Calculations on Na2ZnIn2S5 (#2) with r2SCAN+rVV10 yield a D_calc of 4.17 g/cm^3, an energy above the convex hull of competing phases of 89 meV per atom and an atomisation energy per atom of 3.46 eV per atom.

Calculations on a Bi atom occupying a Sn lattice site (Bi(Sn)) in SnGe2O6 (#15) (1/4 substitution) with DFT-r2SCAN yield a calculated maximum bandgap in the neighbourhood of the Fermi energy of 2.011 eV and a calculated electronic gap between occupied and empty levels of 0.323 eV.

In the lab, EuIr2B2 (Fddd) shows a volume of 14.99 Å³/atom (diffraction). Calculations on EuIr2B2 (#139) with DFT-PBE yield a volume of 15.5 Å³ per atom.

Calculations on delta′-LiAl3 with DFT-r2SCAN yield an E_form of -0.08 eV per atom.

In experiments on Ag2CdSnS4 (orthorhombic), the density is 4.9521 g/cm³ (X-ray density). With r2SCAN+rVV10, we obtain for Ag2CdSnS4 (#7) a D_calc of 4.93 g/cm^3, an energy above the convex hull of competing phases of 6 meV per atom and an atomisation energy per atom of 3.37 eV per atom.

Experiment gives Lu2Si2O7 (C2/m) an optical gap of 7.15 eV (10 K, exciton peak in synchrotron VUV luminescence excitation). With DFT-r2SCAN, we obtain for Lu2Si2O7 (C2/m) a calculated direct band gap of 5.292 eV.

With DFT-HSE06, we obtain for Zn3SbBr3 (#160) a calculated band gap of 2.07 eV.

Calculations on Hf5Zr (#187) with PET-OMAD-S (machine-learned potential) yield an incompressibility of 101 GPa.

Calculations on KNaAl2Te4 (I422) with DFT-r2SCAN yield a D_calc of 4.17 g/cm^3, an energy above the convex hull of competing phases of 15 meV per atom and an atomisation energy per atom of 3.16 eV per atom.

With DFT-HSE06, we obtain for Ba2FeIO6 (#225) a calculated band gap of 1.70 eV.

Calculations on ZnSiCS (R3m) with DFT-HSE06 yield a calculated direct band gap of 3.053 eV.

With DFT-r2SCAN, we obtain for ReSiB (Pnma) a D_calc of 11.07 g/cm^3, an energy above the convex hull of competing phases of 73 meV per atom, an atomisation energy per atom of 6.48 eV per atom and a density of states at the Fermi level of 0.08 per eV per atom.

With PBEsol with the coupling to phonons, we obtain for La6InGa (#123) a γ of 79.59 mJ/(mol K²).

Calculations on AgZnN (#216) with MACE-MPA-0 (machine-learned potential) yield a lowest zone-center optical phonon frequency (negative if imaginary) of -78.72 cm⁻¹.

With DFT-r2SCAN, we obtain for Mg5N2S2 (R-3m) a volume of 14.0 Å³ per atom.

With DFT-PBEsol, we obtain for AgCuAl2 (#123) a lowest zone-center optical phonon frequency (negative if imaginary) of 75.51 cm⁻¹.

Calculations on KAu3S2 (#164) with r2SCAN+rVV10, from the elastic constants yield a polycrystalline longitudinal sound velocity of 2.01 km/s, a S-wave velocity VS of the polycrystalline aggregate of 0.95 km/s and a ΘD (elastic) of 107 K.

Calculations on LiAlSi (P4/nmm) with DFT-PBEsol yield a total magnetic moment per atom of 0.00 μB/atom.

With PET-OMAD-S (machine-learned potential), we obtain for ZrVRe (Imma) (remark: without LO-TO splitting) a highest-frequency Γ mode without LO–TO splitting of 325 cm⁻¹.

Calculations on MgPtSi (#62) with DFT-r2SCAN yield a volume of 16.0 Å³ per atom.

With DFT-r2SCAN, we obtain for Sc4CS2 (Cmmm) a product λ⟨ω²⟩ of EPC constant and mean square phonon frequency of 306 meV² and an Allen-Dynes logarithmic average frequency ωln calculated with the r2SCAN functional of 28.2 meV.

Calculations on Ni3Zn (Pm-3m) with DFT-r2SCAN yield a site magnetic moment (max.) of 0.54 μB, a Js of 0.39 T, a magnitude of the spin polarisation P at the Fermi energy of 57 % and an energy advantage of parallel spin alignment over the best alternative arrangement of 48 meV per magnetic atom.

In the lab, BeAl2O4 (chrysoberyl, Pnma) shows a bulk modulus of 240 GPa (single crystal, 298 K, adiabatic). In the lab, BeAl2O4 (Pnma) shows a shear modulus of 160 GPa (single crystal, aggregate average of measured single-crystal elastic constants). In the lab, BeAl2O4 (alexandrite, Pnma) shows a Young's modulus of 451 GPa. Calculations on BeAl2O4 (P63mc) with DFT-HSE06 yield a B (HSE06) of 235 GPa, a G_HSE06 of 166 GPa and an E (HSE06) of 402 GPa.

With r2SCAN+rVV10, against HSE06's band edges, we obtain for an interstitial H atom (H(i)) in Li2CuI3 (#44) a donor depth below Ec of 3.03 eV, an acceptor level of interstitial hydrogen above the valence-band maximum of 1.21 eV and a deepest defect transition level, from the nearer of the VBM and CBM of 1.21 eV.

With DFT-HSE06, we obtain for BaSrHf2O6 (Imm2) a calculated band gap of 5.51 eV.

With r2SCAN+rVV10, we obtain for Sr2AuAs (Fm-3m) a D_calc of 6.87 g/cm^3, an energy above the convex hull of competing phases of 37 meV per atom and an atomisation energy per atom of 3.79 eV per atom.

With DFT-r2SCAN, we obtain for TlInBi (P63/mmc) a D_calc of 9.73 g/cm^3, an energy above the convex hull of competing phases of 28 meV per atom, an atomisation energy per atom of 2.28 eV per atom and a density of states at the Fermi level of 0.42 per eV per atom.

Calculations on Sr2GdTaO6 (P21/c) with DFT-r2SCAN yield a D_calc of 7.05 g/cm^3, an energy above the convex hull of competing phases of -31 meV per atom and an atomisation energy per atom of 6.68 eV per atom.

Calculations on CuMnF6 (#13) with DFT-r2SCAN yield a D_calc of 4.16 g/cm^3, an energy above the convex hull of competing phases of 18 meV per atom and an atomisation energy per atom of 3.88 eV per atom.

Calculations on Rh2HgBi3 (#42) with DFT-PBEsol yield a logarithmic average phonon frequency ω_log of 9.5 meV, a clean-limit London penetration depth of 60 nm, a clean-limit coherence length of 1216 nm and a product λ⟨ω²⟩ of EPC constant and mean square phonon frequency of 56 meV².

With DFT-HSE06, we obtain for Rb5Sc3Mo2S10 (#12) a calculated lowest direct bandgap of 1.93 eV.

With DFT-r2SCAN, we obtain for CsYbBr3 (#221) a D_calc of 4.87 g/cm^3, an energy above the convex hull of competing phases of -22 meV per atom and an atomisation energy per atom of 3.52 eV per atom.